DFT results

Nb5B8Cl2 in P-3m1
functional: r2SCAN+rVV10
largest plasma energy ħω_p along any direction: 6.21 eV
plasma frequency anisotropy (ωp,max − ωp,min): 4.68 eV

CrLiS₂ in #164
functional: GGA-PBE
atomic volume: 15.6 Å^3/atom
experiment: volume = 15.57 Å³/atom (diffraction)

NaCuO in I4/mmm
functional: GGA-PBE
mass density: 3.63 g cm⁻³
formation energy ΔEcp relative to the most competing phases: -71 meV per atom
cohesive energy: 3.57 eV atom⁻¹

RhLaSe in #216
functional: r2SCAN+rVV10
mass density: 7.80 g cm⁻³
formation energy ΔEcp relative to the most competing phases: 278 meV per atom
cohesive energy: 5.52 eV atom⁻¹

Al₃BN₂P₂ in #115, +2.4% uniaxial deformation along [001]
functional: DFT-LDA
atomic volume: 12.7 Å^3/atom

BiRb₃Se₃ in #198
functional: r2SCAN+rVV10
enthalpy of formation: -1.12 eV atom⁻¹

3C-SiC in F-43m, at 5 GPa
functional: GGA-PBEsol
atomic volume: 10.1 Å^3/atom
experiment: SiC (F-43m) at ambient pressure: volume = 10.35 Å³/atom (diffraction)

tetragonal caesium superoxide in #139, +3% equibiaxial strain in (110)
functional: r2SCAN+SOC
N(E) within ~0.2 eV of EF: 2.269 states/eV per atom
average Fermi velocity: 0.803 10⁵ m/s

Li2Tl2SiSe4 in Ibam
functional: r2SCAN+rVV10
atomic volume: 24.9 Å^3/atom

Ga₂PbGeS₆ in #1
functional: r2SCAN+rVV10
remark: without LO-TO splitting
maximum zone-center phonon frequency (no LO-TO splitting): 424 cm^-1

BaMnO4 in P212121, double counting: following, kelvin: 600
functional: PBEsol+DMFT at 600 K, paramagnetic
paramagnetic DFT+DMFT gap: 0.0 eV
DMFT mass enhancement: 1.7
electronic specific heat coefficient γ per formula unit from dynamical mean-field theory: 42.1 mJ/(mol K²)
DMFT long-time local moment along one axis in the paramagnetic state, maximum over sites: 0.9 μ_B
max. local √⟨m_z²⟩ (DMFT): 1.89 μ_B

B1 hafnium(IV) carbide, +3% uniaxial deformation along [001]
functional: r²SCAN
ρ(300 K): 15.5 uOhm cm
experiment: unstrained HfC (cubic, Fm-3m): resistivity = 40 μΩ cm (293 K)